EuAgSeF [P4/nmm], uniaxially strained by +2% along [110] by DFT-PBEsol → lattice parameter a 4.097 Å, c-axis length 9.013 Å, volumetric mass density 7.858 g/cm^3, mean nearest-neighbour (NN) spacing 2.620 Å, smallest first-neighbour distance of selenium 2.755 Å, first-shell Se bond distance (max.) 2.755 Å [measured: unstrained EuAgSeF (P4/nmm): a = 4.154 Å (powder, Rietveld refinement)]
VSi2O6 [C2/c], (001) surface, 5.0 Å film by DFT-PBEsol → magnetic moment per atom 0.11 μB per atom
brookite titanium dioxide [Pbca], F(O) center, 8c lattice site at (0.18, 0.51, 0.35) in reduced coordinates by DD-RSH-CAM (remark: further charges may be stable) → charge-state transition level (+/0) referenced to the VBM 3.93 eV
Bi2SiO5 [Cmc21], +1.2% shear strain between [001] and [010] by DD-RSH-CAM+SOC → computed lowest direct bandgap 4.673 eV